We ran HSE06@PBE on cubic BAs in F-43m and found that its theoretical E$_g$^dir is 4.092 eV. In experiments on it, the smallest direct gap is 4.12 eV (zinc blende, 300 K, spectroscopic ellipsometry). We ran DFT-PBE on ordered NaTa$_{0.5}$Nb$_{0.5}$O$_3$ in Pm, #6 and found that its theoretical E$_g$^dir is 2.433 eV. We ran HSE06@PBE on KTaO3 in Pm-3m (at 4 GPa) and found that its theoretical E$_g$^dir is 4.602 eV. Experiment gives KTaO3 (Pm-3m) at ambient pressure a smallest direct gap of 4.35 eV (single crystal, spectroscopic ellipsometry). We ran HSE06@PBE on rock-salt lithium bromide and found that its theoretical E$_g$^dir is 6.166 eV. Experiment gives it a band gap of 7.6 eV (NaCl structure). We ran GW (G0W0 from PBE) on rock-salt strontium monoselenide and found that its theoretical E$_g$^dir is 4.131 eV. Measurements on it find a smallest direct gap of 4.47 eV (NaCl structure, 2 K, at X). We ran HSE06@PBE on ZnSe (zinc monoselenide) (2 GPa) and found that its theoretical E$_g$^dir is 2.534 eV. Experiment gives ZnSe (zincblende, F-43m) at ambient pressure a band gap of 2.7 eV (298 K). We ran DFT-PBEsol on Mg$_2$Si (dimagnesium silicide) in Fm$\bar{3}$m, #225 (remark: doubtful: the gap is so narrow that the bands may be crossed or inverted) and found that its theoretical E$_g$^dir is 1.877 eV. When Mg2Si (Fm-3m) is measured, the smallest direct gap is 2.17 eV. We ran r2SCAN+D3(BJ) on cristobalite-type boron arsenate ((001) biaxial strain, ε = +1.5%) and found that its theoretical E$_g$^dir is 5.918 eV. We ran hybrid DFT (HSE06) on B1 caesium iodide and found that its theoretical E$_g$^dir is 5.103 eV. In the lab, CsI (Pm-3m) shows a band gap of 6.2 eV. We ran HSE06@PBE on Bi2O2Se in I4/mmm (+1.5% biaxial strain in the (001) plane) and found that its theoretical E$_g$^dir is 2.042 eV. When ordered W$_{0.5}$Mo$_{0.5}$Se$_2$ in C2/m, #12 is calculated with DFT (LDA), the theoretical E$_g$^dir is 1.404 eV. As measured, W0.5Mo0.5Se2 (alloy, P63/mmc) has a smallest direct gap of 1.56 eV (optical absorption at room temperature). We ran DFT (LDA) on ordered In$_{0.5}$Al$_{0.5}$N in R3m, #160 ((0001) biaxial strain, ε = +0.5%) and found that its theoretical E$_g$^dir is 0.937 eV. In the lab, In0.5Al0.5N (alloy, wurtzite, P63mc) shows an optical gap of 2.56 eV (film, sputtered on sapphire, degenerate n-type 10^20-10^21 cm-3, Burstein-Moss shifted). When ordered Mg$_{0.5}$Cd$_{0.5}$SnO$_3$ in R3, #146 (applied [11$\bar{2}$0]–[0001] shear of +5.4%) is calculated with HSE06@PBE, the theoretical E$_g$^dir is 3.186 eV. When the AlB$_2$P$_3$ (11$\bar{2}$0) surface in P3m1, #156 (6.8 Å thick film) is calculated with HSEsol, the theoretical E$_g$^dir is 1.525 eV. When a 2D sheet of BiSbSTe$_2$ (two monolayers in the same orientation, tellurium above tellurium) is calculated with HSE06@PBE, the theoretical E$_g$^dir is 1.189 eV. When the GaInAlN$_3$ (100) surface in C2/m, #12 (22.5 Å thick film) is calculated with DFT-PBEsol, the theoretical E$_g$^dir is 0.179 eV.